Calculated properties

compound & symmetry & method & remark & result & observed \\
\hline
YSc2Pd3 & P4/mmm & r2SCAN & - & energy above hull 19 meV/atom; cohesive energy 4.97 eV/atom; states at Fermi level 0.63 per eV per atom; unenhanced Sommerfeld coefficient 8.94 mJ/(mol K²); density 7.25 g/cm³ & - \\
orthorhombic MnPtCr2O8 & #65 & r2SCAN+U & - & energy above hull 11 meV/atom; states at Fermi level 0.25 per eV per atom; unenhanced Sommerfeld coefficient 7.1 mJ/(mol K²); density 6.80 g/cm³; formation energy with spin-orbit coupling -1.683 eV/atom & - \\
tetragonal Hf4IrAg & #123 & r2SCAN & - & energy above hull 53 meV/atom; cohesive energy 6.31 eV/atom; states at Fermi level 0.51 per eV per atom; unenhanced Sommerfeld coefficient 7.20 mJ/(mol K²); density 14.3 g/cm³; formation energy with spin-orbit coupling -0.407 eV/atom & - \\
tetragonal NdPt2Ge2 & #139 & r2SCAN & 4f levels left out & energy above hull 101 meV/atom; states at Fermi level 0.50 per eV per atom; unenhanced Sommerfeld coefficient 5.90 mJ/(mol K²); density 11.82 g/cm³; formation energy with spin-orbit coupling -0.881 eV/atom & - \\
orthorhombic BaPt3GaSi & #63 & r2SCAN & - & energy above hull 77 meV/atom; cohesive energy 5.28 eV/atom; states at Fermi level 0.30 per eV per atom; unenhanced Sommerfeld coefficient 4.20 mJ/(mol K²); density 10.26 g/cm³; formation energy with spin-orbit coupling -0.805 eV/atom & - \\
monoclinic NiMnS4 & #12 & r2SCAN+rVV10 & - & energy above hull 85 meV/atom; cohesive energy 3.99 eV/atom; states at Fermi level 0.21 per eV per atom; unenhanced Sommerfeld coefficient 2.94 mJ/(mol K²); density 3.88 g/cm³ & - \\
tetragonal Cr4Ni15Ga & #123 & r2SCAN & - & energy above hull 17 meV/atom; cohesive energy 4.37 eV/atom; states at Fermi level 1.01 per eV per atom; unenhanced Sommerfeld coefficient 47.6 mJ/(mol K²); density 8.75 g/cm³ & - \\
tetragonal LaAuGa3 & #119 & r2SCAN & - & energy above hull 27 meV/atom; cohesive energy 3.88 eV/atom; states at Fermi level 0.27 per eV per atom; unenhanced Sommerfeld coefficient 3.15 mJ/(mol K²); density 8.92 g/cm³; formation energy with spin-orbit coupling -0.712 eV/atom & - \\
ScTa6C3S6 & C2/m & r2SCAN & - & energy above hull 18 meV/atom; cohesive energy 6.98 eV/atom; states at Fermi level 0.24 per eV per atom; unenhanced Sommerfeld coefficient 9.0 mJ/(mol K²); density 8.84 g/cm³; formation energy with spin-orbit coupling -1.201 eV/atom & - \\
orthorhombic YbPd & #62 & r2SCAN & - & energy above hull 0.0 meV/atom; cohesive energy 3.90 eV/atom; states at Fermi level 2.11 per eV per atom; unenhanced Sommerfeld coefficient 9.92 mJ/(mol K²); density 10.52 g/cm³; formation energy with spin-orbit coupling -0.867 eV/atom & YbPd (CsCl-type, Pm-3m): Sommerfeld coefficient = 220 mJ/(mol K²) (polycrystal, residual C/T as T approaches 0 K, in magnetically ordered state, approximate, specific heat); YbPd (Pm-3m): formation enthalpy = -132 kJ/mol (Knudsen effusion mass loss and mass spectrometry) \\
tetragonal NdNi2Ge2 & #139 & r2SCAN & - & energy above hull 0.0 meV/atom; states at Fermi level 0.66 per eV per atom; unenhanced Sommerfeld coefficient 7.80 mJ/(mol K²); density 8.11 g/cm³ & - \\
tetragonal MnIr6Zn & #123 & r2SCAN & - & energy above hull 101 meV/atom; cohesive energy 6.03 eV/atom; states at Fermi level 1.03 per eV per atom; unenhanced Sommerfeld coefficient 19.36 mJ/(mol K²); density 18.91 g/cm³; formation energy with spin-orbit coupling -0.101 eV/atom & - \\